First-principles data

When magnesium indium aluminum telluride (MgInAlTe₄) in I4̄ (calculated at 300 K) is calculated with r2SCAN+rVV10, the lattice thermal conductivity is 3.5 W/(m K), the isotopically pure lattice thermal conductivity is 3.5 W/(m K), the lattice thermal conductivity in 100 nm grains is 2.0 W/(m K), the lattice thermal diffusivity is 3.0 mm²/s, the isochoric heat capacity is 1.17 MJ/(m³ K) and the heat capacity weighted anharmonic linewidth percent of frequency is 0.93. We ran r2SCAN meta-GGA on magnesium tantalum oxide (MgTa₂O₆) in P4₂/mnm (calculated at 600 K) and found that its lattice thermal conductivity (a) is 3.3 W/(m K), its lattice thermal conductivity (b) is 3.3 W/(m K) and its lattice thermal conductivity (c) is 3.2 W/(m K). When SrCuScS3 in Cmcm (at 600 K) is calculated with r2SCAN meta-GGA, the lattice thermal conductivity is 1.4 W/(m K), the isotopically pure lattice thermal conductivity is 1.4 W/(m K), the lattice thermal conductivity in 100 nm grains is 1.2 W/(m K), the lattice thermal diffusivity is 0.71 mm²/s, the isochoric heat capacity is 2.02 MJ/(m³ K) and the heat capacity weighted anharmonic linewidth percent of frequency is 5.9. When Ca2ScTaO6 in P21/c (at 600 K) is calculated with r2SCAN meta-GGA, the lattice thermal conductivity (a) is 2.8 W/(m K), the lattice thermal conductivity (b) is 2.6 W/(m K) and the lattice thermal conductivity (c) is 2.8 W/(m K). When ordered Mg₀.₅Cd₀.₅GeP₂ in I4̄ (calculated at 300 K) is calculated with r2SCAN meta-GGA, the lattice thermal conductivity is 14 W/(m K), the isotopically pure lattice thermal conductivity is 14 W/(m K), the lattice thermal conductivity in 100 nm grains is 5.0 W/(m K), the lattice thermal diffusivity is 8.3 mm²/s, the isochoric heat capacity is 1.64 MJ/(m³ K) and the heat capacity weighted anharmonic linewidth percent of frequency is 0.73. When CsRbAuSb in P21/m (at 300 K) is calculated with r2SCAN+rVV10, the lattice thermal conductivity is 0.45 W/(m K), the isotopically pure lattice thermal conductivity is 0.45 W/(m K), the lattice thermal conductivity in 100 nm grains is 0.38 W/(m K), the lattice thermal diffusivity is 0.42 mm²/s, the isochoric heat capacity is 1.06 MJ/(m³ K) and the heat capacity weighted anharmonic linewidth percent of frequency is 4.9. When ZrSe₂S in P2₁/m (calculated at 300 K) is calculated with r2SCAN+rVV10, the lattice thermal conductivity (a) is 6.3 W/(m K), the lattice thermal conductivity (b) is 14 W/(m K) and the lattice thermal conductivity (c) is 1.3 W/(m K). When SrFe₃(P₂O₇)₂ in P2₁/c (calculated at 600 K) is calculated with r2SCAN+U, the lattice thermal conductivity (a) is 1.9 W/(m K), the lattice thermal conductivity (b) is 1.6 W/(m K) and the lattice thermal conductivity (c) is 1.9 W/(m K). We ran r2SCAN meta-GGA on Ca₃SeO₆ in R3̄ (calculated at 300 K) and found that its lattice thermal conductivity (a) is 9.2 W/(m K), its lattice thermal conductivity (b) is 9.2 W/(m K) and its lattice thermal conductivity (c) is 8.3 W/(m K). When NaCdPO₄ in Pnma (calculated at 300 K) is calculated with r2SCAN meta-GGA, the lattice thermal conductivity (a) is 2.1 W/(m K), the lattice thermal conductivity (b) is 3.2 W/(m K) and the lattice thermal conductivity (c) is 2.7 W/(m K). When BaAl₂Sb₂O₇ in R32 (calculated at 600 K) is calculated with r2SCAN meta-GGA, the lattice thermal conductivity (a) is 1.6 W/(m K), the lattice thermal conductivity (b) is 1.6 W/(m K) and the lattice thermal conductivity (c) is 1.2 W/(m K). Experiment gives HfO2 (phase not stated) a thermal conductivity of 1.1 W/(m K) (298 K) and a thermal conductivity of 1.67 W/(m K) (311 K). When cotunnite HfO2 in Pnma (at 300 K) is calculated with r2SCAN meta-GGA, the lattice thermal conductivity (a) is 8.0 W/(m K), the lattice thermal conductivity (b) is 8.8 W/(m K) and the lattice thermal conductivity (c) is 6.2 W/(m K). When copper zinc oxide (Cu₂ZnO₄) in R3m (calculated at 300 K) is calculated with r2SCAN meta-GGA, the lattice thermal conductivity (a) is 18 W/(m K), the lattice thermal conductivity (b) is 18 W/(m K) and the lattice thermal conductivity (c) is 16 W/(m K). When Rb3TaS4 in Pnma (at 300 K) is calculated with r2SCAN+rVV10, the lattice thermal conductivity (a) is 0.34 W/(m K), the lattice thermal conductivity (b) is 0.35 W/(m K) and the lattice thermal conductivity (c) is 0.30 W/(m K). When MnIn₂Se₃S in P1 (calculated at 600 K) is calculated with r2SCAN+rVV10, the lattice thermal conductivity is 2.0 W/(m K), the isotopically pure lattice thermal conductivity is 2.0 W/(m K), the lattice thermal conductivity in 100 nm grains is 1.4 W/(m K), the lattice thermal diffusivity is 1.3 mm²/s, the isochoric heat capacity is 1.52 MJ/(m³ K) and the heat capacity weighted anharmonic linewidth percent of frequency is 3.4. We ran r2SCAN meta-GGA on copper zinc gallium selenide (CuZnGaSe₃) in Cm (calculated at 300 K) and found that its lattice thermal conductivity is 8.1 W/(m K), its isotopically pure lattice thermal conductivity is 8.2 W/(m K), its lattice thermal conductivity in 100 nm grains is 3.7 W/(m K), its lattice thermal diffusivity is 4.6 mm²/s, its isochoric heat capacity is 1.77 MJ/(m³ K) and its heat capacity weighted anharmonic linewidth percent of frequency is 1.8. In experiments on BaSe3 (P-421m), the thermal conductivity is 1.07 W/(m K) (polycrystal, 295 K, total thermal conductivity of a semiconductor). When BaSe3 in P-421m (at 300 K) is calculated with r2SCAN+rVV10, the lattice thermal conductivity (a) is 1.4 W/(m K), the lattice thermal conductivity (b) is 1.4 W/(m K) and the lattice thermal conductivity (c) is 1.3 W/(m K). When Sr₂P₂TeO₉ in P1̄ (calculated at 600 K) is calculated with r2SCAN meta-GGA, the lattice thermal conductivity (a) is 0.89 W/(m K), the lattice thermal conductivity (b) is 1.1 W/(m K) and the lattice thermal conductivity (c) is 1.0 W/(m K). When Sr6HoSc(BO3)6 in R-3 (at 300 K) is calculated with r2SCAN meta-GGA, the lattice thermal conductivity (a) is 1.6 W/(m K), the lattice thermal conductivity (b) is 1.6 W/(m K) and the lattice thermal conductivity (c) is 1.8 W/(m K). We ran r2SCAN meta-GGA on La₂SiO₅ in C2/c (calculated at 300 K) and found that its lattice thermal conductivity is 1.6 W/(m K), its isotopically pure lattice thermal conductivity is 1.6 W/(m K), its lattice thermal conductivity in 100 nm grains is 1.4 W/(m K), its lattice thermal diffusivity is 0.84 mm²/s, its isochoric heat capacity is 1.92 MJ/(m³ K) and its heat capacity weighted anharmonic linewidth percent of frequency is 3.2. When HgZnTe2 in Cm (at 300 K) is calculated with r2SCAN+rVV10, the lattice thermal conductivity (a) is 0.82 W/(m K), the lattice thermal conductivity (b) is 1.3 W/(m K) and the lattice thermal conductivity (c) is 0.91 W/(m K). We ran r2SCAN+rVV10 on Nb₃SeBr₇ in P3m1 (calculated at 600 K) and found that its lattice thermal conductivity is 2.0 W/(m K), its isotopically pure lattice thermal conductivity is 2.0 W/(m K), its lattice thermal conductivity in 100 nm grains is 1.5 W/(m K), its lattice thermal diffusivity is 1.2 mm²/s, its isochoric heat capacity is 1.58 MJ/(m³ K) and its heat capacity weighted anharmonic linewidth percent of frequency is 2.1. When olivine-type NaErGeO₄ (calculated at 600 K) is calculated with r2SCAN meta-GGA, the lattice thermal conductivity is 2.5 W/(m K), the isotopically pure lattice thermal conductivity is 2.5 W/(m K), the lattice thermal conductivity in 100 nm grains is 2.0 W/(m K), the lattice thermal diffusivity is 0.88 mm²/s, the isochoric heat capacity is 2.84 MJ/(m³ K) and the heat capacity weighted anharmonic linewidth percent of frequency is 4.6. When Cu₃Zn(OH)₆Cl₂ in R3̄m (calculated at 300 K) is calculated with r2SCAN meta-GGA, the lattice thermal conductivity is 5.6 W/(m K), the isotopically pure lattice thermal conductivity is 5.6 W/(m K), the lattice thermal conductivity in 100 nm grains is 3.9 W/(m K), the lattice thermal diffusivity is 2.2 mm²/s and the isochoric heat capacity is 2.48 MJ/(m³ K). We ran r2SCAN meta-GGA on barium gallium fluoride (BaGaF₅) in P2₁2₁2₁ (calculated at 300 K) and found that its lattice thermal conductivity (a) is 1.2 W/(m K), its lattice thermal conductivity (b) is 1.3 W/(m K) and its lattice thermal conductivity (c) is 1.3 W/(m K). We ran r2SCAN meta-GGA on strontium aluminum phosphide (Sr₃Al₂P₄) in C2/c (calculated at 600 K) and found that its lattice thermal conductivity is 1.3 W/(m K), its isotopically pure lattice thermal conductivity is 1.3 W/(m K), its lattice thermal conductivity in 100 nm grains is 1.0 W/(m K), its lattice thermal diffusivity is 0.83 mm²/s, its isochoric heat capacity is 1.62 MJ/(m³ K) and its heat capacity weighted anharmonic linewidth percent of frequency is 3.7. When SrLaMgRuO₆ in Pc (calculated at 600 K) is calculated with r2SCAN meta-GGA, the lattice thermal conductivity is 2.0 W/(m K), the isotopically pure lattice thermal conductivity is 2.0 W/(m K), the lattice thermal conductivity in 100 nm grains is 1.7 W/(m K), the lattice thermal diffusivity is 0.62 mm²/s, the isochoric heat capacity is 3.17 MJ/(m³ K) and the heat capacity weighted anharmonic linewidth percent of frequency is 5.7. We ran r2SCAN meta-GGA on Ba2CrN3 in P-1 (at 300 K) and found that its lattice thermal conductivity is 3.0 W/(m K), its isotopically pure lattice thermal conductivity is 3.0 W/(m K), its lattice thermal conductivity in 100 nm grains is 2.0 W/(m K), its lattice thermal diffusivity is 1.6 mm²/s, its isochoric heat capacity is 1.83 MJ/(m³ K) and its heat capacity weighted anharmonic linewidth percent of frequency is 2.1. We ran r2SCAN meta-GGA on BaAl(BO₃)F₂ in P6̄2c (calculated at 600 K) and found that its lattice thermal conductivity (a) is 1.8 W/(m K), its lattice thermal conductivity (b) is 1.8 W/(m K) and its lattice thermal conductivity (c) is 1.4 W/(m K). We ran r2SCAN meta-GGA on barium copper oxide (BaCuO₂) in Cmcm (calculated at 600 K) and found that its lattice thermal conductivity is 2.8 W/(m K), its isotopically pure lattice thermal conductivity is 2.8 W/(m K), its lattice thermal conductivity in 100 nm grains is 2.1 W/(m K), its lattice thermal diffusivity is 1.2 mm²/s, its isochoric heat capacity is 2.41 MJ/(m³ K) and its heat capacity weighted anharmonic linewidth percent of frequency is 5.9. When Ruddlesden-Popper K₃Ni₂F₇ (calculated at 300 K) is calculated with r2SCAN+U, the lattice thermal conductivity is 2.7 W/(m K), the isotopically pure lattice thermal conductivity is 2.8 W/(m K), the lattice thermal conductivity in 100 nm grains is 2.3 W/(m K), the lattice thermal diffusivity is 1.0 mm²/s, the isochoric heat capacity is 2.62 MJ/(m³ K) and the heat capacity weighted anharmonic linewidth percent of frequency is 4.1. When barium cobalt ruthenium oxide (Ba₃Co₂RuO₉) in Cm (calculated at 300 K) is calculated with r2SCAN+U, the lattice thermal conductivity is 4.1 W/(m K), the isotopically pure lattice thermal conductivity is 4.1 W/(m K), the lattice thermal conductivity in 100 nm grains is 3.0 W/(m K), the lattice thermal diffusivity is 1.7 mm²/s, the isochoric heat capacity is 2.50 MJ/(m³ K) and the heat capacity weighted anharmonic linewidth percent of frequency is 2.0.